DFT results

sodium ruthenium oxide NaRuO2 (C2/m, No. 12), spin-restricted by r2SCAN -> cell volume per atom 10.6 Å^3/atom; vs experimental value: NaRuO2 (R-3m): volume = 10.84 Å³/atom (diffraction)
calcium palladium hydride CaPdH (Pmma, No. 51) by r2SCAN -> cell volume per atom 15.1 Å^3/atom